Computed values

1T-IrTe2 by r2SCAN with the coupling to phonons => linear specific heat coefficient at the r2SCAN level 8.31 mJ/(mol K²) [lab value: IrTe2 (C2/m): Sommerfeld coefficient = 1.8 mJ/(mol K²) (at low temperatures, from the heat capacity, on a polycrystal)]